DFT results

Task: estimate the G0W0 with the Bethe-Salpeter equation (from r2SCAN) result for CaSnF6 [R-3, no. 148].
Answer: theoretical optical band gap (G0W0-BSE) 8.27 eV, lowest direct excitonic transition energy from G₀W₀ and the Bethe–Salpeter equation 8.29 eV and theoretical excitonic binding energy entering the optical bandgap 2.39 eV

Q: What does DFT (r2SCAN) give for Y3Fe2Ga9 [Immm, no. 71]?
A: The magnetic moment per atom is 0.0 μB/atom.

Q: What does hybrid DFT (HSE06) give for the (As_Ga–Be_Ga) defect complex in gallium arsenide (GaAs)?
A: The total magnetisation (charge state +1) is 0 μ_B, the total magnetisation (charge state 0) is 1 μ_B and the total magnetisation (charge state -1) is 0 μ_B.

Q: What does DFT (r2SCAN) give for Mg2YN [R-3m]?
A: The minimum optical phonon frequency ω_min at the Γ point (imaginary modes negative) is 41.94 1/cm.

Q: What does PBEsol+U give for AgSb2O6 [C2/m, no. 12]?
A: The wavenumber of the highest-lying longitudinal polar phonon is 638 1/cm.

Q: What does HSE06+SOC give for holes in alpha-rubidium azide?
A: The Seebeck coefficient (1e+18 cm⁻³ doping, 900 K) is 805 uV/K, the Seebeck coefficient (1e+19 cm⁻³ doping, 900 K) is 607 uV/K, the Seebeck coefficient (1e+20 cm⁻³ doping, 900 K) is 409 uV/K and the Seebeck coefficient (1e+21 cm⁻³ doping, 900 K) is 218 uV/K.

Q: What does hybrid DFT (HSE06) give for the (Si_Hf–Ti_Hf) defect complex in m-hafnia (remark: the host may rearrange around Si_Hf–Ti_Hf(+2); shallow levels aren't counted)?
A: The max. stable charge state is 2 e.

Q: What does r2SCAN+rVV10 with HSE06 band edges give for Vac_N in C11H16Cl3N5Pd [P-1, no. 2] (2i site at (0.1, 0.8, 0.45), in equilibrium with the host's decomposition products)?
A: The formation energy at the VBM for charge state +1 is 0.83 eV, the formation energy at the VBM for charge state 0 is 1.73 eV and the formation energy at the VBM for charge state -1 is 4.97 eV.

Task: estimate the isotropic Eliashberg theory in r2SCAN result for Ca2Zn [I4/mmm, no. 139].
Answer: T_c (iso. Eliashberg, r2SCAN, incl. any SOC correction) 0.0 K

Task: estimate the r2SCAN+rVV10 result for glassy B0.68Al0.32O0.78N0.48 (remark: a learned potential made the glass).
Answer: density (d) 2.454 g/cm³, E-modulus 106.857 GPa, mean cation coordination number 3.464, mean bond distance 1.587 Å and E_form -2.040 eV atom⁻¹

Q: What does r2SCAN+rVV10 with HSE06 band edges give for Vac_S in AsS2 [P2_1, no. 4] (2a site at x = 0.4, y = 0.82, z = 0.25, growth conditions giving the lowest defect formation energy) (remark: further charges may be stable; From another starting structure this defect rearranged the whole cell, so a lower form exists, its energies are upper limits, and its levels may be wrong)?
A: The midgap formation energy is 0.20 eV.

Task: estimate the r2SCAN+rVV10 result for ZnSnSbAs [Cc].
Answer: incompressibility 57 GPa

Task: estimate the DFT (r2SCAN) result for HgBeS2 [Cm, no. 8].
Answer: Fröhlich α (electrons) 0.911, electron polaron binding energy E_p 25 meV, polaron mass for electrons 0.26 m_e, hole Fröhlich coupling constant 1.55, binding energy E_pol of a hole polaron 44 meV and hole polaron effective mass 0.80 m_e

Task: estimate the hybrid DFT (HSE06) result for Ag7SeF5 [Cmcm, no. 63].
Answer: theoretical energy gap 0.0 eV

Task: estimate the r2SCAN+rVV10 result for Cmcm Y3Ge4(001) on P-62m CaAgAs(10-10) (remark: this method failed a lab check: work of separation).
Answer: work per unit area to separate the interface into two free surfaces 1.88 J/m²

Task: estimate the HSE06+SOC result for BaSn2S3 [P2_1/m, no. 11].
Answer: undoped thermopower at 900 K with ∇T along the direction of best electrical conduction -704 uV/K, intrinsic Seebeck coefficient along the second most conductive axis at 900 K 835 uV/K and Seebeck coefficient S of the undoped material at 900 K along the principal axis of lowest conductivity 872 uV/K

Task: estimate the r2SCAN with HSE06 band edges result for N_O in NdMoO4Br [P-1, no. 2] (Wyckoff site 2i, x = 0.19, y = 0.43, z = 0.7) (remark: further charges may be stable; 4f levels left out).
Answer: transition level ε(−1/0) measured from the VBM 1.12 eV and transition level ε(−1/0) measured down from the CBM 1.94 eV

Task: estimate the r2SCAN+rVV10 and r2SCAN result for C7H3N2NaO6 [P3_121, no. 152].
Answer: Fröhlich α (electrons) 5.52 and effective LO phonon energy ħω_LO 43 meV

Task: estimate the HISS result for La2Co2AlSi [P4mm, no. 99].
Answer: average volume per atom 21 Å³ per atom

As measured, CrI3 (R-3) has an ordered moment of 3 μB (for Cr, 4 K, neutron powder diffraction).
Task: estimate the hybrid DFT (HSE06) result for chromium triiodide (CrI3) [Pm-3m, no. 221].
Answer: near-Fermi-level density of states (DOS, window half-width ≈ 0.2 eV) 0.490 states/eV per atom, spin polarisation in the vicinity of the Fermi level 99.39 % and maximum atom-resolved spin moment 4.331 μ_B

Task: estimate the r2SCAN+rVV10 result for a hexagonal ZnO(11-20)/tetragonal ZrO2(100) junction, coincidence cell 2.
Answer: work per unit area to separate the interface into two free surfaces 1.35 J/m², minimum interfacial distance 1.87 Å and interface dipole 1.09 eV

Q: What does r2SCAN+U give for Cs2KPu3O12 [R-3m, no. 166]?
A: The magnetic moment per atom is 0.1 μB/atom.

Q: What does r2SCAN with HSE06 band edges give for N on O's site in BaZn2(AsO4)2 [P21/c] (site 4e at 0.24 0.08 0.82, in the growth that favours it most)?
A: The midgap formation energy is 3.75 eV.

Q: What does DFT (r2SCAN) give for Li5HgCd4 [P4/mmm]?
A: The imaginary dielectric function ε_2 (interband only) at 0.5 eV is 38, the imaginary dielectric function ε_2 (interband only) at 0.75 eV is 20, the imaginary dielectric function ε_2 (interband only) at 1 eV is 22, the imaginary dielectric function ε_2 (interband only) at 1.25 eV is 22, the imaginary dielectric function ε_2 (interband only) at 1.5 eV is 21 and the imaginary dielectric function ε_2 (interband only) at 2 eV is 13.